Calculated properties

Cs2CePmS4 (space group P2/m, monoclinic); r2SCAN+rVV10; volume per atom 30.9 Å³ per atom
Zn4SeS3 (space group P-43m, cubic), holes in the valence band; r2SCAN with spin–orbit coupling; Seebeck coefficient (1e+18 cm⁻³ doping, 300 K) 536 μV K⁻¹; Seebeck coefficient (1e+19 cm⁻³ doping, 300 K) 341 μV K⁻¹; Seebeck coefficient (1e+20 cm⁻³ doping, 300 K) 168 μV K⁻¹; Seebeck coefficient (1e+21 cm⁻³ doping, 300 K) 66 μV K⁻¹
HfZrIr4Zn2 (space group P4/mmm, tetragonal); r2SCAN; maximum ρλ over the transport axes 70.2 ×10⁻¹⁶ Ω m²
MgRh4Ga3 (space group Pmmm); r2SCAN; average Bader volume of Mg 4.9 Å^3; average Bader volume of Rh 17.8 Å^3; average Bader volume of Ga 11.1 Å^3
K2PbSe2O8 (space group R-3m, rhombohedral), biaxially strained by -0.8% in the (11-20) plane; r2SCAN (remark: without LO-TO splitting); highest optical phonon frequency at Γ 901 cm⁻¹
Pd5AgGa3 (space group P63/mcm, hexagonal); r2SCAN; gallium 4p occupation number per atom 2.1; DOS-weighted average of E − EF over occupied Ga 4p states -3.78 eV
Ce2SI2 (space group R-3m, rhombohedral); r2SCAN+rVV10; calculated Eg^SOC 0.00 eV
SbSe2 (space group C2/m, monoclinic); r2SCAN+rVV10; Sb-projected mean phonon frequency 103 cm⁻¹; Se-projected mean phonon frequency 130 cm⁻¹
Sc6GaS5 (space group C2/m, monoclinic); r2SCAN; ωp 4.19 eV; square root of the mean-square Fermi velocity 5.63 ×10⁵ m/s; resistivity–mean free path product (ρλ) 16.5 ×10⁻¹⁶ Ω m²; lowest plasma frequency ωp 4.00 eV; maximum plasma frequency 4.38 eV; product of bulk resistivity and mean free path (ρ0λ) along the optimal axis 15.7 ×10⁻¹⁶ Ω m²
zincblende GeSi; r2SCAN, quasi-harmonic to first order; r²SCAN orientation-averaged coefficient of linear thermal expansion at 300 K 4.55 10⁻⁶/K; linear thermal expansivity α averaged from 300 K to 1000 K using the r2SCAN meta-GGA 5.4 10⁻⁶/K; r2SCAN Grüneisen parameter γ at 300 K 0.68; αV BT (300 K, r²SCAN) 1.13 MPa/K
L12 ThRh3; LDA; formation enthalpy -0.68 eV/atom [measured: formation enthalpy = -241 kJ/mol, or -0.625 eV/atom (high-temperature direct synthesis calorimetry)]
MgZnO2 (space group P4/mmm), +1.5% uniaxial strain along [110]; HSE06; calculated E_gap 3.25 eV [measured: MgZnO2 (alloy, P63mc): band gap = 4.5 eV (film)]
K3Ta3O6(BO3)2 (space group P-62m, hexagonal); r2SCAN; powder SHG coefficient 0.61 pm/V; d_max for E(2ω) ∥ E(ω) 0.88 pm/V; Miller's delta 0.026 pm/V
TaNbSi2As2 (space group P4mm, tetragonal); r2SCAN; real dielectric function ε1(633 nm) 19; imaginary part of the dielectric constant at a wavelength of 633 nm 17
C13H18N2O5 (space group P-1); r2SCAN+rVV10; formation enthalpy -0.39 eV/atom
Fe15GaGe4 (space group P4/mmm, tetragonal); r2SCAN; 3d-projected local density of states at the Fermi level per eV per iron atom 0.34; 4s-projected local density of states at the Fermi level per eV per gallium atom 0.026; 4p-projected local density of states at the Fermi level per eV per gallium atom 0.27; 4s-projected local density of states at the Fermi level per eV per germanium atom 0.039; 4p-projected local density of states at the Fermi level per eV per germanium atom 0.33